Ta2CoAl3 (R-3m), at 10 GPa
functional: r2SCAN
average volume per atom: 13.8 Å^3/atom

WZn2O4 (R3m), spin-unpolarized
functional: r2SCAN
average volume per atom: 11.6 Å^3/atom

Mg2NiPd (Fm-3m)
functional: r2SCAN
average volume per atom: 14.8 Å^3/atom

CsBeBr3 (Cmc21)
functional: PET-OMAD-S (machine-learned potential)
average volume per atom: 33.2 Å^3/atom

Sr2SBr2 (C2/m)
functional: PET-MAD-S 1.6+D3(BJ) (machine-learned potential)
average volume per atom: 32.3 Å^3/atom

PtBa2O2F2 (I4/mmm)
functional: MACE-MPA-0 (machine-learned potential)
average volume per atom: 18.0 Å^3/atom

ordered HgS0.75Se0.25 (Pmn21)
functional: HISS+SOC
average volume per atom: 25.9 Å^3/atom

scheelite-type LuVO4 (I41/a)
functional: PBEsol
average volume per atom: 11.2 Å^3/atom
experiment: LuVO4 (I41/amd): volume 12.80 Å³/atom (298 K, diffraction)